{"formula": "Fe₅Si₃", "sg": "No. 229", "xc": "r2SCAN", "volume scaling exponent of the magnetic moment": 0.30, "B [GPa]": 269, "observed": "Fe5Si3 (P63/mcm): bulk modulus = 172 GPa (Synchrotron XRD to 96 GPa)"}
{"formula": "Sc5CoIr4", "sg": "P4/mmm", "xc": "r2SCAN", "volume scaling exponent of the magnetic moment": 2.41}
{"formula": "In₁₂La₃Ti", "sg": "No. 123", "xc": "r2SCAN", "volume scaling exponent of the magnetic moment": 2.30, "B [GPa]": 56.5}
{"formula": "As₄Cu₁₂S₁₃ tennantite", "xc": "r2SCAN", "volume scaling exponent of the magnetic moment": 1.45, "B [GPa]": 71.5}